First-principles data

YSc3S6 [R-3] | a fit to the RPA's screening (on r²SCAN's bands) | screening parameter μ: 1.27 Å⁻¹
(10-10)-oriented SmMgPd surface [P-62m], outermost layer Sm, subsurface Pd | DFT-r2SCAN | workfunction: 2.99 eV
(11-20)-oriented strontium dodecahydro-closo-dodecaborate surface [P31c], outermost layer H (out of BH2), subsurface H (out of BH), H, B (out of BH), H, B, B, BH (out of BH2) and BH, from the bulk band edges | DFT-r2SCAN | surface electron affinity: 1.69 eV
Mg3TiPt4 [P4/mmm] | DFT-r2SCAN | elastic modulus c11: 237 GPa | elastic modulus c12: 81.1 GPa | elastic modulus c13: 121 GPa | elastic modulus c33: 184 GPa | elastic modulus c44: 89.3 GPa | elastic modulus c66: 62.7 GPa
Mg2ZrO4 [C2/m] | DFT-HSE06 | calculated band gap: 5.58 eV
beta-iron selenide [P4/nmm], neutral Se vacancy (V_Se), selenium chemical potential at its upper limit | r²SCAN+rVV10 | formation energy before relaxation: 3.90 eV | change in total magnetic moment: 0.0 μ_B
Ti3CoRh2 [P4/mmm] | DFT-r2SCAN | elastic modulus c11: 218 GPa | elastic modulus c12: 177 GPa | elastic modulus c13: 166 GPa | elastic modulus c33: 266 GPa | elastic modulus c44: 72.2 GPa | elastic modulus c66: 75.1 GPa
cesium tetrachlorochromate(II) [I4/mmm] | r²SCAN+U+rVV10 | B/G: 3.27 | longitudinal sound velocity: 3.01 km/s | transverse acoustic velocity: 1.40 km/s | average sound velocity: 1.58 km/s | Debye temperature: 150 K | κ_L,min: 0.33 W/m·K
Ti3GeO [Cmcm] | DFT-r2SCAN | average Ti Bader charge: 1.13 e | average Ge Bader charge: -1.90 e | average O Bader charge: -1.49 e
(100)-oriented FeIr2Rh surface [I4/mmm], 5.7 Å thick film | DFT (LDA) | calculated band gap: 0.00 eV
LuBiC3N6 [R3] | DFT-HSE06 | conduction-band effective mass: 1.15 m_0
Mg4TiN4 [P-1], O-for-N substitution (O_N), 2i, frac. coords. 0.34 0.32 0.53, growth conditions minimizing the defect's E_form | r²SCAN with HSE06 band edges (remark: further charges may be stable) | defect formation energy at the valence band maximum (q = +1): -1.91 eV
BaNd2PtO5 [P4/mbm], calculated at 300 K | DFT-r2SCAN | 50% quantile of the κ_L-weighted phonon frequency distribution: 56 cm^-1 | 90% quantile of the κ_L-weighted phonon frequency distribution: 301 cm^-1
CoNi5 [Cmmm], lattice parameters set to CoCu5 values | DFT (LDA) | density of states within about 0.2 eV of the Fermi energy: 1.611 states/eV per atom | spin polarisation in the vicinity of the Fermi level: -78.91 % | largest atomic spin magnetic moment: 1.742 μ_B
MgAgAs [F-43m] | DFT-r2SCAN | atomic volume: 20.7 A^3/atom [measured: volume = 20.25 Å³/atom (diffraction)]
Zn2AlAsO6 [C2/c] | DFT-r2SCAN | elastic modulus c46: 7.9 GPa